First-principles data

Q: What does GW (G0W0@r2SCAN) give for orthorhombic ordered Si0.5Ge0.5 [Imm2]?
A: The theoretical band-gap energy is 0.6 eV.
In the lab, Si0.5Ge0.5 (alloy, amorphous) shows an optical gap of 1.45 eV (film, hydrogenated a-Si,Ge:H, about 50 at.% Ge, glow discharge, Tauc plot).

Q: What does PBEsol+DMFT give for TiTa2CN2 [P3m1] (on the lattice of TiW2CN2)?
A: The theoretical band-gap energy is 0.0 eV.

Task: estimate the HSE result for delafossite ScCuO2 [R-3m].
Answer: theoretical band-gap energy 3.6 eV
Experiment gives ScCuO2 (R-3m) an optical gap of 3.88 eV (3-layer polytype, powder, UV-vis absorption spectra).

Q: What does r²SCAN give for trigonal LaYCu2O4 [P-3m1]?
A: The theoretical band-gap energy is 2.9 eV.